Within HSE06 + SOC, electrons in the conduction band of SnGeO3 in R-3, no. 148 is found to have a thermoelectric power (TEP) at 600 K with doping of 1e+18 per cubic centimetre of -697 uV/K, a thermoelectric power (TEP) at 600 K with doping of 1e+19 per cubic centimetre of -499 uV/K, a thermoelectric power (TEP) at 600 K with doping of 1e+20 per cubic centimetre of -300 uV/K and a thermoelectric power (TEP) at 600 K with doping of 1e+21 per cubic centimetre of -109 uV/K. TbYO2(OH)2 in Pm, no. 6 was studied in r²SCAN, where its density-of-states mass of conduction electrons equals 0.49 m0, its effective density of states in the conduction band at 300 K equals 8.6e+18 cm⁻³, its energy of the next conduction band above the lowest one equals 0.44 eV, its hole effective mass mp* equals 1.7 m0, its hole DOS effective mass equals 2.3 m0 and its 300 K effective density of valence-band states NV equals 9e+19 cm⁻³. KAg11V4O16 in Pbca, no. 61 was studied in PBE0, where its computed energy band gap equals 3.09 eV. CaCu2Si2 in I4/mmm, no. 139 was studied in r²SCAN, where its unscreened free-electron (Drude) plasma energy equals 5.95 eV, its lowest bare plasma energy over all polarisations equals 5.59 eV, its first (lowest) plasmon energy equals 15.10 eV, its Q_LSP (−ε′/ε″) at 633 nm equals 0.22, its solar absorptivity of the opaque material equals 43 % and its daylight transmission at 10 nm thickness equals 47 %. Within r²SCAN+rVV10, C6H16F6N2OTi in P-1, no. 2 is found to have an average volume per atom of 8.0 Å³/atom. In experiments on C6H16F6N2OTi (P-1), the volume is 8.62 Å³/atom (293 K, diffraction). Ag4S3O3 in P1, no. 1 ((100) in-plane biaxial strain of +2%) was studied in GGA-PBEsol (remark: without LO-TO splitting), where its highest phonon wavenumber at q = 0 (without LO–TO splitting) equals 510 cm-1. The (11-20) face of Sc4IrCoNi2 in R-3m, no. 166 (6.6-Å-thick slab) was studied in HSE06 (remark: doubtful: it includes the strain energy of another functional's geometry), where its E_surf equals 1.65 J m-2. CuCrO3 in P-1, no. 2 was studied in r²SCAN+U, where its main component Vzz of the EFG tensor at Cu equals -14.2 ×10²¹ V/m², its asymmetry parameter of the electric field gradient at Cu equals 0.09, its modulus of the copper nuclear quadrupole coupling e²Qq/h equals 75.5 MHz, its highest-frequency Cu NQR line equals 37.8 MHz, its main component Vzz of the EFG tensor at Cr equals 5.24 ×10²¹ V/m² and its asymmetry parameter of the electric field gradient at Cr equals 0.91. Lu6NiIn2 in P-62m was studied in r²SCAN, where its density equals 9.758 g/cm^3, its mean nearest-neighbour (NN) spacing equals 2.988 Å, its unit-cell edge length a equals 8.477 Å, its lattice parameter c equals 3.659 Å and its average of the 6 shortest interatomic distances from the Ni site equals 2.733 Å. the Nb3Sn/CdSe (10-10) contact was studied in r²SCAN with HSE06 band edges (remark: this method failed its lab check), where its electron injection barrier equals -0.11 eV and its hole injection barrier equals 1.53 eV. Sr2Ge2Bi in P4/mbm, no. 127 was studied in r²SCAN+rVV10, where its main component Vzz of the EFG tensor at Sr equals 4.49 ×10²¹ V/m², its asymmetry parameter of the electric field gradient at Sr equals 0.64, its modulus of the strontium nuclear quadrupole coupling e²Qq/h equals 33.1 MHz, its highest-frequency Sr NQR line equals 5.34 MHz, its main component Vzz of the EFG tensor at Ge equals -10.1 ×10²¹ V/m² and its asymmetry parameter of the electric field gradient at Ge equals 0.45. Within HSE06, GdTaO4 in I41/a is found to have a computed energy band gap of 6.18 eV.